With HSE, we obtain for Tl3YSc2Te6 (space group C2/m) a theoretical Eg^dir of 1.20 eV, a theoretical band gap including spin-orbit coupling of 0.55 eV and a theoretical SOC-corrected minimum direct gap of 0.94 eV. With HSE, we obtain for PbGeTe2 (space group R3m) a theoretical Eg^dir of 1.10 eV. Calculations on Ba2CuScO4 (space group P4/mmm) with r²SCAN yield a theoretical Eg^dir of 2.44 eV. With HSE, we obtain for NbFeSb (niobium iron antimonide) (space group F-43m) a theoretical Eg^dir of 2.12 eV. With r2SCANh, we obtain for RuBe2H6 (space group R-3) a theoretical Eg^dir of 4.63 eV, a theoretical band gap including spin-orbit coupling of 4.27 eV, a theoretical density of 3.00 g/cm³ and a signed distance to the hull of all other phases (positive above) of 14 meV per atom. With HSE, we obtain for KYP2O6 (space group C2/c) a theoretical Eg^dir of 6.21 eV and a theoretical band gap including spin-orbit coupling of 6.02 eV. With r2SCAN+U, we obtain for SrCuW2O8 (space group P-1) a theoretical Eg^dir of 2.32 eV and a theoretical band gap including spin-orbit coupling of 2.16 eV. Calculations on BaGeSi (space group P2_13) with HSE yield a theoretical Eg^dir of 0.45 eV, a theoretical band gap including spin-orbit coupling of 0.42 eV and a theoretical SOC-corrected minimum direct gap of 0.44 eV. Calculations on CsK2ReO4 (space group I-4) with r²SCAN yield a theoretical Eg^dir of 2.46 eV and a theoretical band gap including spin-orbit coupling of 2.36 eV. With HSE, we obtain for Fr2KAmCl6 (space group Fm-3m) a theoretical Eg^dir of 3.19 eV. Calculations on C10H12FNO3 (space group P2_1) with HSE yield a theoretical Eg^dir of 5.17 eV and a theoretical band gap including spin-orbit coupling of 5.01 eV. Calculations on Ca2AsI (space group Fd-3m) with HSE yield a theoretical Eg^dir of 2.18 eV, a theoretical density of 3.79 g/cm³ and a signed distance to the hull of all other phases (positive above) of 8 meV per atom. Calculations on Ga4Al5BiSb6As2 (space group P1) with r2SCANh yield a theoretical Eg^dir of 1.59 eV and a theoretical density of 5.01 g/cm³. Calculations on Rb2MoS4 (rubidium tetrathiomolybdate) (space group Pnma) with HSE yield a theoretical Eg^dir of 2.29 eV and a theoretical band gap including spin-orbit coupling of 2.29 eV. Calculations on Cs45Ti3O28 (space group R3) with r2SCAN+U yield a theoretical Eg^dir of 0.98 eV. With HSE, we obtain for YBO3 (space group Ama2) a theoretical Eg^dir of 6.90 eV and a theoretical band gap including spin-orbit coupling of 6.36 eV. Calculations on C20H18N2O8 (space group P-1) with r2SCAN+rVV10 yield a theoretical Eg^dir of 2.36 eV. Calculations on Cs2SrI4 (space group I4/mmm) with HSE yield a theoretical Eg^dir of 4.78 eV. Calculations on MgHfV2O6 (space group P1) with HSE yield a theoretical Eg^dir of 2.98 eV and a theoretical band gap including spin-orbit coupling of 2.93 eV. With HSE, we obtain for LaBi3O4Cl4 (space group Amm2) a theoretical Eg^dir of 3.70 eV, a theoretical band gap including spin-orbit coupling of 3.22 eV and a theoretical SOC-corrected minimum direct gap of 3.27 eV. Calculations on C13H10FNO (space group P-1) with HSE yield a theoretical Eg^dir of 4.16 eV and a theoretical band gap including spin-orbit coupling of 4.06 eV. With HSE, we obtain for Ca3Lu4O9 (space group R3) a theoretical Eg^dir of 5.38 eV, a theoretical band gap including spin-orbit coupling of 5.34 eV and a theoretical SOC-corrected minimum direct gap of 5.34 eV. Calculations on EuMg2Bi2 (space group P-3m1) with HSE yield a theoretical Eg^dir of 1.04 eV. Measurements on it find a band gap of 0.3 eV (powder, thermal gap from Arrhenius fit of intrinsic resistivity). With r²SCAN, we obtain for BaPtO3 (space group C2/m) a theoretical Eg^dir of 2.39 eV and a theoretical band gap including spin-orbit coupling of 2.08 eV. With r²SCAN, we obtain for MnUSe3 (space group Cmcm) a theoretical Eg^dir of 0.65 eV and a theoretical band gap including spin-orbit coupling of 0.20 eV. Calculations on Bi2Te2S (space group P2_1/m) with HSE yield a theoretical Eg^dir of 0.94 eV, a theoretical band gap including spin-orbit coupling of 0.17 eV and a theoretical SOC-corrected minimum direct gap of 0.37 eV. In the lab, Bi2Te2S (R-3m) shows a band gap of 0.22 eV (polycrystal, from the Seebeck coefficient against temperature). With HSE, we obtain for K3ErCl6 (space group P2_1/c) (remark: 4f levels left out) a theoretical Eg^dir of 6.70 eV. Calculations on X1-LSO with r²SCAN yield a theoretical Eg^dir of 5.50 eV. Experiment gives Lu2SiO5 (C2/c) an optical gap of 6.6 eV (8 K). With HSE, we obtain for Li6MgH8 (space group Fm-3m) a theoretical Eg^dir of 4.73 eV and a theoretical band gap including spin-orbit coupling of 4.73 eV. With r2SCAN+rVV10, we obtain for Tl3Tb2DyTe6 (space group C2/m) (remark: 4f levels left out) a theoretical Eg^dir of 1.41 eV, a theoretical band gap including spin-orbit coupling of 0.60 eV and a theoretical SOC-corrected minimum direct gap of 1.16 eV. Calculations on CuTiF6 (copper(II) hexafluorotitanate) (space group P-1) with HSE yield a theoretical Eg^dir of 4.54 eV. With HSE, we obtain for C7H24NNaO5S2 (space group P-1) a theoretical Eg^dir of 3.81 eV and a theoretical band gap including spin-orbit coupling of 3.81 eV.